Measured properties

K2NaScF6 (cubic Fm3m elpasolite, Fm-3m, Z = 4, X-ray diffraction) | experimental | conventional cell volume 608 Å³, or 15.20 Å³ per atom
Ba3As14 (P21/c, Z = 2, diffraction) | experimental | conventional cell volume 937.6 Å³, or 27.58 Å³ per atom
Er (hcp, P63/mmc, 2 atoms per cell, 298 K) | experimental | conventional cell volume 61.01 Å³, or 30.51 Å³ per atom
Zn4B6SO12 (I-43m, Z = 2, 220 K, diffraction) | experimental | conventional cell volume 445.2 Å³, or 9.68 Å³ per atom
Si3Bi4O12 (I-43d, Z = 4, diffraction) | experimental | conventional cell volume 1088 Å³, or 14.32 Å³ per atom
Hg3Te2I2 (C2/c, Z = 8, diffraction) | experimental | conventional cell volume 1947 Å³, or 34.77 Å³ per atom
Th3Al2 (tetragonal, P4/mbm, Z = 2) | experimental | conventional cell volume 279.3 Å³, or 27.93 Å³ per atom